First-principles data

r²SCAN, for the best-conducting or the mean polarisation gives TlCu2S2 (space group I4/mmm, #139) an energy of the lowest plasmon for the best-conducting or the mean polarisation of 1.34 eV.

In experiments on BaSnO3 (Pm-3m) at ambient pressure, the Poisson's ratio is 0.221 (polycrystal, 95% dense, ultrasonic pulse-echo). In experiments on BaSnO3 (cubic, Pm-3m), the transverse speed of sound is 3333 m/s (single crystal, 298 K, flux-grown). In experiments on BaSnO3 (cubic, Pm-3m) at ambient pressure, the longitudinal speed of sound is 6150 m/s (single crystal, 298 K) and the Debye temperature is 497 K (single crystal, calorimetric). DFT-PBE gives cubic barium metastannate (P = 20 GPa) a Poisson's ratio (Hill average) of 0.276, a longitudinal speed of sound in a polycrystal of 7.090 km/s, a transverse speed of sound in a polycrystal of 3.942 km/s and an elastic Debye temperature of 555.2 K.

GFN1-xTB (tight binding) gives SiSn (space group P63mc, #186) (+1.5% (0001) biaxial strain) an energy relative to the unstrained cell of 4.362 meV/atom and a mean in-plane stress, positive in tension of 1.670 GPa.

In experiments on ZrO2 (monoclinic, P21/c), the mean surface energy is 2.9 J/m² (surface enthalpy, hydrated surface, averaged over facets, calorimetry on nanoparticles). DFT-PBEsol gives the monoclinic zirconium oxide (001) surface (slab thickness = 5.2 Å) a surface energy of 1.33 J/m2.

SCAN predicts that MoSn2 (space group P6222, #180) (remark: doubtful: it includes the strain energy of another functional's geometry) has a formation energy of 0.20 eV/atom.

PBEsol predicts that Al2O3: the α-Al2O3(0001) surface with 2 F and 2 H added, structure cd1e98 has an energy from the start of -0.34 eV.

In experiments on MgTe (P63mc), the volume is 33.00 Å³/atom (diffraction). DFT-PBE gives wurtzite MgTe (space group P63mc) a volume of 34.5 Å³/atom.

DFT-r2SCAN predicts that TiRu2 (space group I4/mcm) has a density of states within about 0.4 eV of the Fermi level of 0.993 states/eV per atom.

DFT-PBE predicts that Mg2Nb3Si3 (space group P63/mcm) has a formation energy of -0.25 eV/atom.

DFT (LDA) predicts that LiPt (space group P-6m2) (remark: doubtful) has a density of states within about 0.2 eV of the Fermi level of 0.292 states/eV per atom.

When AlN (P63mc) is measured, the volume is 10.43 Å³/atom (diffraction). DFT (LDA) gives aluminium nitride (AlN) (space group F-43m, #216) a volume of 10.3 Å³/atom.

PET-OMAD-S (machine-learned potential) gives MgPdBi (space group F-43m, #216) (remark: without LO-TO splitting) a highest zone-center phonon of 203 cm-1.